{"formula": "monoclinic Br2Cl2CrCs", "sg": "C2/c, #15", "xc": "PBE", "crystallographic density D_x [g cm⁻³]": 2.79, "E_hull (compound itself excluded from the hull) [meV per atom]": 42, "cohesive energy [eV atom⁻¹]": 3.06}
{"formula": "rock salt AsY", "sg": "Fm-3m, #225", "xc": "PET-OMAD-S (machine-learned potential)", "average volume per atom [Å³/atom]": 24, "measured": "volume 24.21 Å³/atom (diffraction)"}
{"formula": "tetragonal CN3Zr4", "sg": "P4/mmm, #123", "xc": "PBEsol", "crystallographic density D_x [g cm⁻³]": 7.227, "mean nearest-neighbour (NN) spacing [angstrom]": 2.282, "cell parameter a [angstrom]": 3.239, "unit-cell parameter c [angstrom]": 9.176, "average distance from the Zr site to its 6 nearest neighbors [angstrom]": 2.292}
{"formula": "AlC2Ti3 MAX phase", "xc": "r2SCAN", "planar-surface α_s [%]": 49, "localized surface plasmon resonance quality factor −ε_1/ε_2 at 633 nm": 0.00, "reflectance (633 nm) [%]": 47, "difference in reflectivity between polarization directions at a wavelength of 633 nm [points]": 14, "middle principal plasma frequency normalised by the highest": 1}
{"formula": "AlB2-type ScB2", "sg": "P6/mmm", "xc": "PBEsol", "product of resistivity and electron mean free path in the ab plane [10⁻¹⁶ Ω m²]": 9.075, "ρλ product along [001] [10⁻¹⁶ Ω m²]": 10.96}
{"formula": "orthorhombic Fe2N3Sr", "sg": "Cmc2_1, #36", "case": "double counting: following, kelvin: 600", "xc": "PBEsol+DMFT at 600 K, paramagnetic", "DMFT bandgap E_g in the PM phase [eV]": 0.0, "maximum persistent local magnetic moment along one axis in the paramagnetic state (DMFT) [μB]": 3.5, "largest DMFT instantaneous local moment m_inst along the spin quantisation axis [μB]": 3.67}
{"formula": "trigonal MoNbP3Ta", "sg": "P3m1, #156", "xc": "r2SCAN", "average volume per atom [Å³/atom]": 15}
{"formula": "wurtzite ZnO", "sg": "P63mc", "case": "(10-10) surface", "xc": "DD-RSH-CAM, with the vacuum from r²SCAN+rVV10", "surface DD-RSH-CAM ionization potential [eV]": 8.00, "depth of the DD-RSH-CAM conduction band minimum below the vacuum level [eV]": 4.06, "measured": "surface ionisation energy 7.82 eV ((10-10) face), surface electron affinity 4.6 eV (single crystal, (10-10) face, sputtered and annealed, extrapolated to time zero after annealing, ARUPS)"}
{"formula": "tetragonal As2CdLi2Zn", "sg": "P-4m2, #115", "xc": "LDA", "average volume per atom [Å³/atom]": 18}
{"formula": "tetragonal RhTaW2", "sg": "P4/mmm, #123", "xc": "PET-OMat-S (machine-learned potential)", "lowest ω_opt(Γ) (< 0 if imaginary) [1/cm]": 93.51}
{"formula": "InP", "xc": "LDA", "K_0 [GPa]": 71, "measured": "bulk modulus 71.1 GPa (zincblende, 300 K, derived from measured elastic constants, ultrasonic wave velocity)"}
{"formula": "orthorhombic I3PbRb", "sg": "Pnma, #62", "xc": "r²SCAN+rVV10", "formation enthalpy [eV atom⁻¹]": -1.2}